Simulation summary

compound & space group & system & theory & remark & result & experimental value \\
\hline
TiWP2 & P-3m1 & Zr substituting for W, 1 in 9 & HSE06 & - & energy of substitution -1.4 eV & - \\
LaFe₅Ga₇ & Imm2 & - & r2SCAN & - & cell volume per atom 15 Å³/atom & - \\
VSiC₂ & P3m1 & -0.5% uniaxial deformation along [112̄0] & MACE-MPA-0 (machine-learned potential) & - & cell volume per atom 11 Å³/atom & - \\
RhPd₁₄Pt & Amm2 & - & r2SCAN & - & calculated E_gap with SO coupling 0.00 eV & - \\
Rh₈Cu & I4/mmm & - & HSE12 & - & calculated Eg 0.0 eV & - \\
orthorhombic MgTe₂O₅ (110)/cuprite Cu₂O (110) heterointerface, lattice match 2 & - & - & r2SCAN+rVV10 with HSE06 band edges & - & valence band offset Ev(MgTe₂O₅) − Ev(Cu₂O) -0.433 eV; conduction band offset Ec(MgTe₂O₅) − Ec(Cu₂O) 0.886 eV & - \\
HgAl₂ & Fm3̄m & - & OFR2 & - & density of states within about 0.4 eV of the Fermi energy 0.247 states/eV per atom & - \\
B2 RuGa & Pm3̄m & - & MS2 & - & a-axis length 2.991 angstrom & a = 3.01 Å (diffraction) \\
Na5SiAs3 & P21/c & - & AMSET without the carriers' screening of phonons (r2SCAN's bands fitted to HSE06's, with spin-orbit coupling) & - & AMSET hole drift mobility at T = 600 K 1 cm²/(V s); maximum p-type power factor at 600 K from AMSET 2.7 μW/(cm K²); Seebeck coefficient calculated with AMSET at 600 K and a hole concentration of 10¹⁹ cm⁻³ 529 μV K⁻¹; peak p-type ZT at 600 K with an assumed lattice thermal conductivity 0.15; AMSET hole mobility along the second-best axis at 600 K 1 cm²/(V s); Fröhlich scattering rate for holes in the pristine material at 600 K 532.9 per ps & - \\
LaY₂Sc₃O₉ & Cm & - & r2SCAN & - & cell volume per atom 13 Å³/atom & - \\
YSb/Ga₂AsSb (110) Schottky contact & - & - & r2SCAN with HSE06 band edges & this method failed a lab check: a barrier's change between two contacts on one III–V crystal; this method failed a lab check: a barrier's change between two nitrides or other such compounds on Si or Ge & electron barrier height 0.118 eV; hole barrier height 0.294 eV & - \\
Mg2BrCl3 & R-3m & Se on Br's site, in the growth that favours it most & r2SCAN+rVV10 with HSE06 band edges & further charges may be stable & energy of formation for net charge +3 with the electron chemical potential at the VBM -0.41 eV; energy of formation for net charge +2 with the electron chemical potential at the VBM 0.02 eV; energy of formation for net charge +1 with the electron chemical potential at the VBM 0.31 eV; energy of formation for net charge 0 with the electron chemical potential at the VBM 1.61 eV; energy of formation for net charge -1 with the electron chemical potential at the VBM 4.24 eV & - \\
Cs2PO4 & P21/m & - & r2SCAN+rVV10 & - & cell volume per atom 22 Å³/atom & - \\
Nb₄SnC₂Sb & P6̄m2 & - & r2SCAN & - & principal EFG component Vzz at the Sn site -26.1 ×10²¹ V/m²; Sn quadrupolar asymmetry parameter ηQ 0.00; principal EFG component Vzz at the C site 0.13 ×10²¹ V/m²; C quadrupolar asymmetry parameter ηQ 0.00; principal EFG component Vzz at the Sb site -17.1 ×10²¹ V/m²; Sb quadrupolar asymmetry parameter ηQ 0.00 & - \\
Zn₆MgS₆Se & R3m & - & PET-OMat-S (machine-learned potential) & - & lowest zone-center optical phonon frequency (negative if imaginary) 30.52 cm⁻¹ & - \\
FeCo2Pb & Fm-3m & - & HSE06 & - & magnetic moment 1.6 μB/atom & - \\
LiTaF₆ & R3̄ & S(F), in the growth regime where the defect forms most readily & r2SCAN with HSE06 band edges & further charges may be stable & energy of formation for net charge +3 with the electron chemical potential at the VBM -8.48 eV; energy of formation for net charge +2 with the electron chemical potential at the VBM -4.99 eV; energy of formation for net charge +1 with the electron chemical potential at the VBM -1.75 eV; energy of formation for net charge 0 with the electron chemical potential at the VBM 2.27 eV; energy of formation for net charge -1 with the electron chemical potential at the VBM 7.93 eV & - \\
SrAgAuZn & R3m & - & r2SCAN & - & interband contribution to ε2 at 3 eV 3.2; interband contribution to ε2 at 5 eV 3.9 & - \\
rocksalt InAs & Fm3̄m & - & r2SCAN+D3(BJ)-ATM & - & density of states within about 0.4 eV of the Fermi energy 0.530 states/eV per atom & - \\
Pd4Zn3In2 & C2/m & - & r2SCAN & - & hyperbolic bandwidth 0.00 eV; average imaginary part of the interband relative permittivity (800–2500 nm) 20 & - \\
Sc₂NaCuO₄ & R3̄m & (1+1) SL & vdW-DF-cx & - & calculated Eg 0.9 eV & - \\
ordered AlP₀.₄As₀.₂Sb₀.₄ & R3m & - & PBEsol & - & lowest zone-center optical phonon frequency (negative if imaginary) 39.88 cm⁻¹ & - \\
PtSTe/ZrSeS bilayer & - & - & r2SCAN+rVV10 with HSE06 band edges & unreliable, as it has next to no gap; this method failed a lab check: barrier for holes & valence band offset Ev(ZrSeS) − Ev(PtSTe) -1.07 eV & - \\
Zr₃PdPt₂ZnGa₂ & Amm2 & - & r2SCAN & - & mean Bader atomic volume of zirconium 13.7 Å3; mean Bader atomic volume of palladium 20.1 Å3; mean Bader atomic volume of platinum 24.4 Å3; mean Bader atomic volume of zinc 15.0 Å3; mean Bader atomic volume of gallium 15.9 Å3 & - \\
cubic LaNi₂ (111)/orthorhombic CsS (010) & - & - & r2SCAN+rVV10 & - & minimum atom–atom distance between film and substrate 2.14 angstrom & - \\
alpha-hexacelsian (BaAl₂Si₂O₈) & - & (0001) surface plane, terminated by half a layer of Ba, with 3 O beneath, from the bulk band edges & HSE06 & - & surface electron affinity (EA) -0.4 eV & - \\
KAcTe₂ & R3̄m & - & r2SCAN+rVV10 & - & mean Bader atomic volume of potassium 22.9 Å3; mean Bader atomic volume of actinium 27.8 Å3; mean Bader atomic volume of tellurium 56.1 Å3 & - \\
Na6Co(SO4)4·4H2O & P-1 & - & r2SCAN+U & - & E_form -1.7 eV atom⁻¹ & - \\
GaBiO₄ & Cmmm & - & PBEsol & - & Hill shear modulus 73.70 GPa; Young's modulus (Voigt–Reuss–Hill average) 192.9 GPa; ν_VRH 0.309; polycrystalline longitudinal sound velocity 5.778 km s⁻¹; polycrystalline transverse sound velocity 3.038 km s⁻¹; elastic-constant Debye temperature TD 443.3 K & - \\
FeCo₂Sn₃ & Pmma & - & r2SCAN & - & stiffness matrix element C11 194 GPa; stiffness matrix element C12 39.2 GPa; stiffness matrix element C13 87.8 GPa; stiffness matrix element C22 191 GPa; stiffness matrix element C23 45.4 GPa; stiffness matrix element C33 191 GPa & - \\
Mn₄InC₂As & P6̄m2 & - & r2SCAN & - & N(EF) 0.16 per eV per atom & - \\
AgGaSiS₄ & I4̄ & - & r2SCAN & - & stiffness matrix element C11 65.6 GPa; stiffness matrix element C12 23.5 GPa; stiffness matrix element C13 39.4 GPa; stiffness matrix element C33 61.4 GPa; stiffness matrix element C44 27.7 GPa; stiffness matrix element C66 22.9 GPa & - \\